Reported measurements

| composition | conventional cell volume, lab-measured |
|---|---|
| KHgSb (P63/mmc, Z = 2, powder diffraction) | 202.2 Å³, or 33.70 Å³ per atom |
| CsNaSnF6 (Pbcn, Z = 8, diffraction) | 1253 Å³, or 17.40 Å³ per atom |